Calculated properties

PBEsol run on tetragonal YbSbO4 (space group I4_1/amd, tetragonal) finished: volume per atom = 14.0 Å3/atom
PET-OMat-S (machine-learned potential) run on MnCo3 (space group Pm-3m) finished: volume per atom = 10.3 Å3/atom
HSE06+D3 run on tetrafluoromethane phase II, at 1 GPa finished: volume per atom = 12.1 Å3/atom; vs measured: CF4 (C2/c) at ambient pressure: volume = 13.32 Å³/atom (diffraction)
PBE run on Tl2Te3 (space group Cc) finished: volume per atom = 37.3 Å3/atom; vs measured: volume = 32.91 Å³/atom (diffraction)
MACE-MPA-0+D3(BJ) (machine-learned potential) run on tetragonal Sn2ZrPbO6 (space group P4mm, tetragonal), at 7.5 GPa finished: volume per atom = 13.7 Å3/atom
r2SCAN run on monoclinic AgCu3 (space group C2/m, monoclinic) finished: volume per atom = 13.0 Å3/atom
vdW-DF3-opt1 run on AgAu2PSe4 (space group I-42m) finished: volume per atom = 24.5 Å3/atom
r2SCAN+D3(BJ) run on rhombohedral silicon monophosphide (space group R3m, rhombohedral), +1% uniaxial strain along [1-100] finished: volume per atom = 20.4 Å3/atom; vs measured: unstrained SiP (Cmc21): volume = 20.64 Å³/atom (293 K, diffraction)
HSE06 run on tetragonal Mg2Y4MnCrB2 (space group I4/mmm, tetragonal) finished: volume per atom = 22.5 Å3/atom
r2SCAN run on hexagonal Ta5Al3B (space group P6_3/mcm, hexagonal) finished: volume per atom = 15.6 Å3/atom
r2SCAN run on CaCu4Au (space group F-43m) finished: volume per atom = 14.8 Å3/atom
Stillinger-Weber (force field) run on Zn8SeTe7 (space group P3m1) finished: volume per atom = 27.6 Å3/atom
PET-OMAD-S (machine-learned potential) run on orthorhombic Ta6AgAu3 (space group Amm2, orthorhombic) finished: volume per atom = 17.2 Å3/atom
PET-MAD-S 1.6 (machine-learned potential) run on Al2AsSb (space group Pmn21) finished: volume per atom = 26.1 Å3/atom
r2SCAN run on monoclinic KCoIrSe3 (space group P2_1/m, monoclinic) finished: volume per atom = 22.9 Å3/atom
r2SCAN run on orthorhombic Gd3Ru4Si12 (space group Cmce, orthorhombic) finished: volume per atom = 16.1 Å3/atom
rVV10 run on tetragonal Mg2ScSn (space group P4/mmm, tetragonal) finished: volume per atom = 22.0 Å3/atom
HSE06+D3 run on trigonal Mg7CdIn8Se16S4 (space group P3m1, trigonal) finished: volume per atom = 24.0 Å3/atom
PBEsol run on normal spinel magnesium aluminum oxide, -1.2% uniaxial strain along [111] finished: volume per atom = 9.4 Å3/atom; vs measured: unstrained MgAl2O4 (Fd-3m): volume = 9.87 Å³/atom (diffraction)
HSE06 run on CsPH2 (space group Imm2) finished: volume per atom = 27.3 Å3/atom
HISS run on tetragonal HfPd6Zn (space group P4/mmm, tetragonal), -0.75% biaxial strain in the (001) plane finished: volume per atom = 15.2 Å3/atom
r2SCAN run on Mn5GaN2 (space group Cmcm) finished: volume per atom = 11.8 Å3/atom
r2SCAN+U run on melilite-type Eu2MnSi2O7 finished: volume per atom = 14.2 Å3/atom; vs measured: volume = 14.25 Å³/atom (293 K, diffraction)
CHGNet 0.3.0 (machine-learned potential) run on T′-phase lanthanum copper oxide, -2.25% biaxial strain in the (100) plane finished: volume per atom = 14.3 Å3/atom; vs measured: unstrained La2CuO4 (Cmce): volume = 13.58 Å³/atom (diffraction)
r2SCAN run on orthorhombic Cu3Au2Ga (space group Cmmm, orthorhombic) finished: volume per atom = 14.1 Å3/atom
r2SCAN run on tetragonal PdPt2Zn (space group P4/mmm, tetragonal) finished: volume per atom = 14.6 Å3/atom
r2SCAN run on orthorhombic Cr3SiB4 (space group Pmmm, orthorhombic) finished: volume per atom = 8.3 Å3/atom
PBEsol run on cubic Li2CdIn (space group F-43m, cubic) finished: volume per atom = 18.5 Å3/atom
r2SCAN+D3(BJ) run on CrSiTe3 (space group R-3), +1.6% uniaxial strain along [1-100] finished: volume per atom = 27.9 Å3/atom
r2SCAN run on K2UO4 (space group I4/mmm) finished: volume per atom = 17.8 Å3/atom; vs measured: volume = 17.62 Å³/atom (diffraction)
r2SCAN run on Li7CmO6 (space group P1) finished: volume per atom = 10.1 Å3/atom
r2SCAN run on trigonal ZrPdTe4 (space group P-3m1, trigonal) finished: volume per atom = 29.3 Å3/atom